According to r2SCAN+D3(BJ), Ca<sub>4</sub>GeAs (P4/mmm) (same cell size and shape as Ca<sub>4</sub>SnAs) has a density of states within about 0.2 eV of the Fermi level of 0.433 states/eV per atom.

At the DFT-r2SCAN level, the (001) surface of Sc2InN (Cmcm) (9.0 Å film) shows a density of states within about 0.2 eV of the Fermi level of 0.528 states/eV per atom.

At the DFT (LDA) level, Au<sub>2</sub>In<sub>2</sub>SnSb (R3m) shows a density of states within about 0.2 eV of the Fermi level of 0.316 states/eV per atom.

According to DFT-PBEsol, HfPd<sub>2</sub>In (P4/mmm) has a density of states within about 0.2 eV of the Fermi level of 0.505 states/eV per atom, a mean Fermi velocity of 4.224 10⁵ m/s, a shear modulus (Hill average) of 38.24 GPa, a Young's modulus (Hill average) of 104.7 GPa, an elastic constant C11 of 176.5 GPa and an elastic constant C12 of 132.2 GPa.

At the DFT-r2SCAN level, ordered Y<sub>3</sub>Al<sub>0.5</sub>Ga<sub>0.5</sub>N (Fm-3m) (+4.5% [110]/[001] shear strain) shows a density of states within about 0.2 eV of the Fermi level of 0.383 states/eV per atom, an energy relative to the unstrained cell of 9.275 meV/atom and a shear stress of 3.062 GPa.

At the DFT-PBEsol level, AgAu<sub>2</sub>AsTe<sub>4</sub> (I-42m) shows a density of states within about 0.2 eV of the Fermi level of 0.443 states/eV per atom.

At the DFT-r2SCAN level, tetragonal Mn<sub>3</sub>Ga (-1% [001] uniaxial strain) shows a density of states within about 0.2 eV of the Fermi level of 0.523 states/eV per atom, a mean Fermi velocity of 3.284 10⁵ m/s, a spin polarisation near the Fermi level of -68.20 %, a largest spin moment on one atom of 3.759 μB, an energy relative to the unstrained cell of 0.519 meV/atom and a uniaxial stress, positive in tension of -1.178 GPa. In the lab, unstrained Mn3Ga (I4/mmm) shows an ordered moment of 2 μB (powder, for Mn, neutron diffraction).

At the optB86b-vdW level, the (101) facet of Ir<sub>3</sub>Ga<sub>2</sub>Al (P4/mmm) (8.6 Å thick) shows a density of states within about 0.2 eV of the Fermi level of 0.361 states/eV per atom.

At the DFT-PBEsol level, the (0001) facet of Fe<sub>2</sub>Ni<sub>7</sub> (P-31m) (12.0 Å thick) shows a density of states within about 0.2 eV of the Fermi level of 1.051 states/eV per atom, a spin polarisation near the Fermi level of -69.24 % and a largest spin moment on one atom of 2.645 μB.

At the DFT-HSE06 level, TaVGa (Imma) ((100) in-plane biaxial strain of +1%, no out-of-plane cell relaxation) shows a density of states within about 0.2 eV of the Fermi level of 0.497 states/eV per atom, an energy relative to the unstrained cell of 4.466 meV/atom and a mean in-plane stress, positive in tension of 4.592 GPa.

At the WC level, CuInBi (P6<sub>3</sub>mc) (same cell size and shape as AuInBi) shows a density of states within about 0.2 eV of the Fermi level of 0.517 states/eV per atom.

According to DFT-HSE06, TiRu2RhAl2 (Cmmm) has a density of states within about 0.2 eV of the Fermi level of 0.238 states/eV per atom.

At the DFT-HSE06 level, Co<sub>2</sub>AlGe<sub>2</sub> (P-3m1) (same cell size and shape as Co<sub>2</sub>AlSi<sub>2</sub>) shows a density of states within about 0.2 eV of the Fermi level of 0.221 states/eV per atom.

At the DFT-PBEsol level, ordered GeSe<sub>0.5</sub>Te<sub>0.5</sub> (I-42d) shows a density of states within about 0.2 eV of the Fermi level of 0.435 states/eV per atom.

According to GAM, RuPt<sub>2</sub>AgCu<sub>4</sub> (R-3m) has a density of states within about 0.2 eV of the Fermi level of 0.557 states/eV per atom, a spin polarisation near the Fermi level of -61.44 % and a largest spin moment on one atom of 1.817 μB.

According to DFT-PBEsol, LaSc<sub>3</sub>N<sub>4</sub> (P4/mmm) has a density of states within about 0.2 eV of the Fermi level of 0.149 states/eV per atom, a shear modulus (Hill average) of 103.4 GPa, a Young's modulus (Hill average) of 254.9 GPa, an elastic constant C11 of 311.0 GPa, an elastic constant C12 of 76.77 GPa and an elastic constant C13 of 86.98 GPa.

According to DFT-PBEsol, the (110) facet of RhCu<sub>8</sub> (I4/mmm) (10.7 Å thick) has a density of states within about 0.2 eV of the Fermi level of 0.470 states/eV per atom.

At the TM level, HfZr<sub>2</sub>STe<sub>5</sub> (Cm) shows a density of states within about 0.2 eV of the Fermi level of 0.217 states/eV per atom.

According to DFT-r2SCAN, KLaSb (Imm2) (pressurized to 6 GPa) (remark: doubtful: the average over energy may be far from the value at the Fermi level itself, and can even change the other way) has a density of states within about 0.2 eV of the Fermi level of 0.496 states/eV per atom.

At the DFT-r2SCAN level, Ni3Ag3Ga2 (Pmmm) (on the lattice of Ni3Cu3Ga2) shows a density of states within about 0.2 eV of the Fermi level of 0.353 states/eV per atom, a shear modulus (Hill average) of 98.69 GPa, a Young's modulus (Hill average) of 270.0 GPa, a Poisson's ratio (Hill average) of 0.368, a longitudinal speed of sound in a polycrystal of 6.395 km/s and a transverse speed of sound in a polycrystal of 2.925 km/s.

At the DFT (LDA) level, MgSc3Fe2 (P4/mmm) shows a density of states within about 0.2 eV of the Fermi level of 1.042 states/eV per atom.

At the DFT-r2SCAN level, MgTiAuCu (F-43m) shows a density of states within about 0.2 eV of the Fermi level of 0.543 states/eV per atom, a mean Fermi velocity of 3.899 10⁵ m/s, a Drude plasma energy (mean over directions) of 3.788 eV and a resistivity times mean free path, ρλ (mean over directions) of 14.91 10⁻¹⁶ Ω m².

At the LDA (VWN) level, RhAl<sub>2</sub> (Cmcm) shows a density of states within about 0.2 eV of the Fermi level of 0.276 states/eV per atom.

At the r2SCAN+rVV10 level, the (001) facet of SrMg<sub>3</sub>Cu (P2<sub>1</sub>/m) (13.7 Å thick) shows a density of states within about 0.2 eV of the Fermi level of 0.626 states/eV per atom.

At the DFT-PBEsol level, Au<sub>2</sub>Se (P-3m1) shows a density of states within about 0.2 eV of the Fermi level of 0.532 states/eV per atom and a mean Fermi velocity of 8.676 10⁵ m/s.

According to BEEF-vdW, MnPtZn<sub>2</sub> (P4/mmm) (pressurized to 2.5 GPa) has a density of states within about 0.2 eV of the Fermi level of 0.547 states/eV per atom, a mean Fermi velocity of 5.045 10⁵ m/s, a spin polarisation near the Fermi level of -53.61 % and a largest spin moment on one atom of 3.551 μB.

According to r2SCAN-L, HfGe<sub>2</sub> (hafnium digermanide) (P6<sub>2</sub>22) has a density of states within about 0.2 eV of the Fermi level of 0.367 states/eV per atom.

At the DFT-r2SCAN level, the (100) facet of SrIr<sub>2</sub>In<sub>2</sub> (I4/mmm) (9.0 Å thick) (remark: doubtful) shows a density of states within about 0.2 eV of the Fermi level of 0.451 states/eV per atom.

At the vdW-DF3-opt2 level, Nb<sub>2</sub>V<sub>2</sub>CN<sub>3</sub> (P2/m) shows a density of states within about 0.2 eV of the Fermi level of 0.456 states/eV per atom.

According to r2SCAN+rVV10, Ni2In-type magnesium silicide has a density of states within about 0.2 eV of the Fermi level of 0.374 states/eV per atom.

At the DFT-PBEsol level, Gd<sub>4</sub>GeAsSe<sub>2</sub> (P2/m) shows a density of states within about 0.2 eV of the Fermi level of 0.504 states/eV per atom, a spin polarisation near the Fermi level of -53.92 % and a largest spin moment on one atom of 6.772 μB.

According to DFT-r2SCAN, PdZn<sub>2</sub> (C2/m) (same cell size and shape as PdAu<sub>2</sub>) has a density of states within about 0.2 eV of the Fermi level of 0.354 states/eV per atom.